DFT results

At the AM05 level, VTaC2 (#187) shows a heat of formation of -0.3 eV per atom.

At the GGA-PBE level, Nb6RhSb (#200) shows a heat of formation of -0.2 eV per atom.

In experiments on Nb2O5 (phase not stated), the formation enthalpy is -1900.8 kJ/mol (298 K). At the r²SCAN level, Nb2O5 (Cm) (no spin) shows a heat of formation of -2.9 eV per atom.

At the r²SCAN+rVV10 level, YMnSbO (#129) shows a heat of formation of -2.0 eV per atom.

According to r²SCAN+rVV10, ThO(CO3) (#187) has a heat of formation of -2.7 eV per atom.

According to r²SCAN, ZrFe4Be4Al4 (#139) has a heat of formation of -0.2 eV per atom.

At the r²SCAN+rVV10 level, CaSc2S4 (Cmcm) shows a heat of formation of -2.3 eV per atom.

At the GGA-PBE level, Sr4SO3 (#221) shows a heat of formation of -2.4 eV per atom.

In the lab, LuPO4 (I41/amd) shows a formation enthalpy of -1956 kJ/mol, or -3.378 eV/atom (powder, 298.15 K, oxide-melt solution calorimetry). According to r²SCAN, LuPO4 (#63) has a heat of formation of -3.2 eV per atom.

According to r²SCAN, ZrMn6Sn4P2 (#191) has a heat of formation of -0.2 eV per atom.

As measured, Na2CrO4 (Cmcm) has a formation enthalpy of -1342.2 kJ/mol (298 K). According to r²SCAN, Na2CrO4 (#122) has a heat of formation of -2.0 eV per atom.

According to PBE0, HfZr2Si3O12 (#70) has a heat of formation of -3.3 eV per atom.